Computed values

Q: What does hybrid DFT (HSE06) give for ruthenium (-2% axial strain in the [1-100] direction)?
A: The near-Fermi-level density of states (DOS, window half-width ≈ 0.2 eV) is 0.618 states/eV per atom, the average v_F is 8.317 10⁵ m/s and the stress along the uniaxial loading direction (positive for tension) is -12.77 GPa.

Q: What does r2SCAN+rVV10 give for monoclinic Pt2GeO6 (C2/m)?
A: The single-axis rms displacement u_rms (Pt, 0 K) is 0.025 Å, the single-axis rms displacement u_rms (Ge, 0 K) is 0.035 Å and the single-axis rms displacement u_rms (O, 0 K) is 0.049 Å.

Task: estimate the r2SCAN+U result for triclinic cobalt metavanadate.
Answer: mean atomic volume 11.1 A^3/atom
Measurements on it find a volume of 11.04 Å³/atom (diffraction).

Q: What does r2SCAN0 give for rhombohedral rubidium hexafluorobromate (R-3m)?
A: The calculated VBM–CBM gap is 6.08 eV.

Q: What does hybrid DFT (HSE06) give for an arsenic vacancy defect in monoclinic Ba3Si2As4 (C2/c) (Wyckoff site 8f, x = 0.24, y = 0.43, z = 0.25) (remark: further charges may be stable)?
A: The charge-state transition level (+1/+3) referenced to the VBM is 0.27 eV, the charge-state transition level (+1/+3) under the CBM is 1.05 eV, the charge-state transition level (0/+1) referenced to the VBM is 1.31 eV and the charge-state transition level (0/+1) under the CBM is 0.02 eV.

Q: What does r2SCAN+U give for rhombohedral MnZrO3 (R3c)?
A: The minimum optical phonon frequency at q = 0 is 137 cm-1.

Q: What does DFT (r2SCAN) give for Hf2CuZn16 (R3m)?
A: The lightness in the CIE L*a*b* color space is 80, the color coordinate a* is 0.00, the color parameter b* is 1 and the chroma C* is 1.

Q: What does r2SCAN+rVV10 give for Pnma Pd3B(010) on Fm-3m Na2Se(111)?
A: The shortest film–substrate distance is 2.63 Å and the interface dipole potential is 2.27 eV.

Task: estimate the r2SCAN+U result for triclinic Zn2MnSbO6 (P1).
Answer: antiferromagnetic-to-paramagnetic transition temperature 13 K, mean-field critical temperature 20 K, Weiss temperature -2.3 K, energy span of the magnon dispersion 3.5 meV, maximum magnon propagation speed 1.2 km s⁻¹ and spin-wave velocity along the slowest direction 0.24 km s⁻¹

Q: What does r2SCAN+U give for cubic Ba2CaFeO6 (Fm-3m) (at a temperature of 300 K)?
A: The median mean free path Λ of thermal energy carriers is 68 nm, the median speed of heat-carrying phonons is 2.9 km s⁻¹ and the median τ of heat-carrying phonons is 24 ps.

Task: estimate the DFT (r2SCAN) result for glassy SiYAlOxNy (Si:Y:Al = 39:34:27, O:N = 61:39) (remark: a learned potential made the glass).
Answer: formation energy per atom -2.513 eV per atom

Task: estimate the r2SCAN with HSE06 band edges result for titanium-site lanthanum in tetragonal barium titanate (remark: further charges may be stable; By its imaginary polar vibration the perfect crystal would distort at 0 K, and these numbers are for the undistorted form).
Answer: zero-phonon line for electron capture in charge state 0 2.90 eV, relaxation energy for electron capture in charge state 0 1.08 eV, ⟨ħω⟩ (e⁻ capture, initial q = 0) 56 meV, lower bound on the HR factor for electron capture at charge 0 19.4, classical nonradiative multiphonon (NMP) barrier for electron capture in charge state 0 0.76 eV and peak emission energy E_em for electron capture at charge 0 (if radiative) 1.82 eV

Task: estimate the DFT (r2SCAN) result for hexagonal Ca2LaNi6Zn9 (P6/mmm).
Answer: lightness in the CIE L*a*b* color space 80, color coordinate a* -4, color parameter b* 6 and chroma C* 7

Q: What does DFT (r2SCAN) give for orthorhombic La3FeO7(101) surface (Cmcm) (half a plane of O termination above O and O)?
A: The vertical relaxation of surface oxygen (negative towards the centre of the slab) is -0.25 Å.

Q: What does r2SCAN+rVV10 give for rhombohedral Y2InP (R-3m)?
A: The ρλ along the worst axis is 28.1 ×10⁻¹⁶ Ω m².

Task: estimate the DFT (r2SCAN) result for hexagonal calcium fluoride phosphate (P6_3/m).
Answer: average on-site harmonic force constant for calcium 126 N/m, average on-site harmonic force constant for phosphorus 1039 N/m, average on-site harmonic force constant for oxygen 331 N/m and average on-site harmonic force constant for fluorine 73 N/m

Q: What does r2SCAN+rVV10 with HSE06 band edges give for hydrogen in an interstitial position in tetragonal BaMgBiF (P4/nmm) (remark: further charges may be stable)?
A: The charge-state transition level (−1/+1) referenced to the VBM is 0.41 eV and the charge-state transition level (−1/+1) under the CBM is 1.09 eV.

Task: estimate the mBEEF result for orthorhombic Ca2SiSe4 (Cmmm).
Answer: enthalpy of formation -1.26 eV per atom

Task: estimate the DFT (r2SCAN) result for orthorhombic AgNb3O8 (Ibam) (remark: without LO-TO splitting).
Answer: highest optical phonon frequency at Γ 835 cm-1

Q: What does DFT (r2SCAN) give for Kurrol's salt (sodium metaphosphate) (P2_1/c)?
A: The average volume of sodium atoms by Bader partitioning is 9.0 Å^3, the average volume of phosphorus atoms by Bader partitioning is 2.9 Å^3 and the average volume of oxygen atoms by Bader partitioning is 17.4 Å^3.

Q: What does r2SCAN+U give for monoclinic SrAg2MnV2O8 (C2/c)?
A: The magnitude of the V quadrupole coupling constant is 2.02 MHz and the highest-frequency V NQR line is 0.417 MHz.

Task: estimate the r2SCAN+rVV10 result for a technetium (0001) (P6_3/mmc)/rhenium (0001) (P6_3/mmc) junction.
Answer: work of separation 5.96 J/m^2, shortest film–substrate distance 2.75 Å and contact potential difference -0.366 eV

Q: What does DFT (r2SCAN) give for double perovskite strontium yttrium tantalate(10-1) surface (O termination above O and O, from the bulk band edges)?
A: The surface IP is 6.16 eV.

Q: What does DFT (PBEsol) give for α-Al4SiC4 (ε_biax = -1.5% in the (0001) plane)?
A: The lowest zone-centre optic mode frequency (negative when imaginary) is 80.05 cm-1.